Simulation summary

CsHgBr3 [No. 221]
functional: HSE
calculated band gap: 0.00 eV
expt.: CsHgBr3 (trigonal noncentrosymmetric, P32): band gap = 3.0 eV (powder, UV-vis diffuse reflectance)

Ga15Sn8IrO40 [No. 6]
functional: r²SCANh
calculated band gap: 1.54 eV

BiNiO3 [R3]
functional: HSE
calculated band gap: 0.16 eV
expt.: BiNiO3 (triclinic distorted perovskite, P-1): band gap = 1.1 eV (powder, soft X-ray emission and absorption)

CoBO3 [No. 2]
functional: HSE
calculated band gap: 3.33 eV

Ti5AlPb2 [I4/mcm]
functional: GGA-PBEsol
calculated band gap: 0.00 eV

WAl5 [No. 155], +3.6% uniaxial strain along [1-100], other dimensions held
functional: HISS
calculated band gap: 0.00 eV

In2NpCl4F2 [C2/m]
functional: HSE
calculated band gap: 2.60 eV

1T-molybdenum diselenide, on the lattice of NbSe2
functional: HSE06+D3(BJ)
calculated band gap: 0.00 eV
expt.: unstrained MoSe2 (2H, P63/mmc): band gap = 1.1 eV (indirect, bulk)

C16H16BrNO5 [No. 4]
functional: HSE
calculated band gap: 4.20 eV

AGSe [No. 31]
functional: HSE
calculated band gap: 0.07 eV
expt.: AgGaSe2 (I-42d): band gap = 1.7 eV (optical absorption edge)

germanium ditelluride [No. 122]
functional: G0W0 with spin-orbit coupling
calculated band gap: 0.80 eV
expt.: GeTe2 (phase not stated): optical gap = 0.84 eV (film, annealed at 60 °C, partly crystallised, Tauc plot)

Cu5Co2Ni5 [C2/m]
functional: GGA-PBEsol
calculated band gap: 0.00 eV

BaPd2Ga [P63/mmc]
functional: HSE
calculated band gap: 0.00 eV

Ra2B2O5 [P-1]
functional: HSE
calculated band gap: 5.08 eV

Sr2SOCl2 [C2]
functional: rev-vdW-DF2
calculated band gap: 2.01 eV

ScYAl2N4 [No. 10]
functional: GGA-PBEsol
calculated band gap: 0.56 eV

C20H14O4 [No. 2]
functional: HSE
calculated band gap: 3.12 eV

Zn5S3TeSe [P1]
functional: GGA-PBEsol
calculated band gap: 1.58 eV

SrLaAsS [No. 160]
functional: vdW-DF-cx
calculated band gap: 0.61 eV

In5As2Sb3 [No. 160]
functional: WC
calculated band gap: 0.00 eV
expt.: InAs0.4Sb0.6 (alloy, F-43m): optical gap = 0.1 eV (298 K, approximate composition of gap minimum; may be raised by Moss-Burstein shift, optical absorption)

Gd4O4Se3 [No. 38]
functional: HSE
calculated band gap: 2.05 eV
expt.: Gd4O4Se3 (C2/m): band gap = 1.46 eV (powder, diffuse reflectance)

RhPdCuGe [No. 216]
functional: r²SCAN
calculated band gap: 0.00 eV

Y6FeSb2 [No. 189]
functional: r²SCAN+rVV10
calculated band gap: 0.00 eV

RbSrBiCl6 [No. 163]
functional: HSE
calculated band gap: 5.30 eV